Calculated properties

HSE06 gives Sr7ZrSi6O21 (R-3) a calculated minimum vertical gap between the valence and conduction bands of 6.21 eV and a calculated Eg^SOC of 6.21 eV. r2SCAN predicts that magnesium iridium indium germanide (Mg4Ir2InGe) (P-6m2) has a Fermi-level DOS projected onto Ir 5d orbitals (per eV per Ir atom) of 0.67, a Fermi-level DOS projected onto In 5s orbitals (per eV per In atom) of 0.068, a Fermi-level DOS projected onto In 5p orbitals (per eV per In atom) of 0.87, a Fermi-level DOS projected onto Ge 4s orbitals (per eV per Ge atom) of 0.057 and a Fermi-level DOS projected onto Ge 4p orbitals (per eV per Ge atom) of 0.75. r²SCAN+rVV10 gives CeUPo4 (Imm2) an electronic density of states N(EF) with SO coupling of 0.67 per eV per atom. r2SCAN predicts that magnesium cadmium mercury oxide (MgCd2Hg2O5) (P1) (remark: doubtful: the cell and its end members may not have kept one structure) has a mixing enthalpy with respect to I-4 MgCd4O5 and I-4 MgHg4O5 of -2.989 meV atom⁻¹. r2SCAN gives cobalt silicide (Co3Si4) (Pnma) a ΔEf of -0.37 eV atom⁻¹. r²SCANh predicts that potassium copper niobium selenide (KCu2NbSe4) (Ama2) has a calculated minimum vertical gap between the valence and conduction bands of 2.27 eV, a crystal density of 4.54 g/cm^3 and a formation energy with respect to competing phases of -1 meV atom⁻¹. HSE06 predicts that MgSc4Ag2Zn intermetallic (R-3m) has a cell volume per atom of 20.5 Å3/atom. r2SCAN predicts that the (110) surface of HfTi2O (Cmmm) (ending in half a plane of O over Ti) has a change in distance of the outermost O atoms from the slab midplane on relaxation of -0.21 Å. r²SCAN0 gives Pb5S2I6 (C2/m) a cell volume per atom of 37.2 Å3/atom. In experiments on Pb5S2I6 (C2/m), the volume is 35.26 Å³/atom (diffraction). r2SCAN gives YCu3O2(SeO3)2Cl (Pmmn) an average vibrational frequency of the yttrium atoms of 166 cm-1, an average vibrational frequency of the copper atoms of 200 cm-1, an average vibrational frequency of the selenium atoms of 262 cm-1, an average vibrational frequency of the chlorine atoms of 89 cm-1 and an average vibrational frequency of the oxygen atoms of 451 cm-1. r2SCAN predicts that palladium hafnium fluoride (Pd2HfF8) (C2/m) has a calculated aV (lowest direct gap) of -0.06 eV, a log-log slope of magnetic moment versus volume of 0.04 and an incompressibility K of 34.2 GPa. PBEsol gives Hf2Ir2Zn (P4/mbm) (on the lattice of Hf2Co2Zn) an electronic density of states near the Fermi level (within about 0.2 eV) of 0.648 states/eV per atom. r²SCAN+rVV10 predicts that potassium vanadium selenide (K2VSe3) (P-1) has a CBM effective mass of 6.20 m₀. r²SCAN+rVV10 gives La3MgBi5 intermetallic (P63/mcm) an average partial charge on lanthanum by Bader partitioning of 1.42 e, an average partial charge on magnesium by Bader partitioning of 1.56 e and an average partial charge on bismuth by Bader partitioning of -1.16 e. PBEsol gives Ni2Co3 intermetallic (R-3m) a lowest zone-centre optic mode frequency (negative when imaginary) of 97.53 cm-1. r²SCAN+U predicts that rubidium tin molybdenum fluoride (RbSn2MoF8) (P-1) has a formation energy relative to the convex hull of 42 meV atom⁻¹, a crystal density of 4.49 g/cm^3 and a ΔHf (incl. SOC) of -2.626 eV atom⁻¹.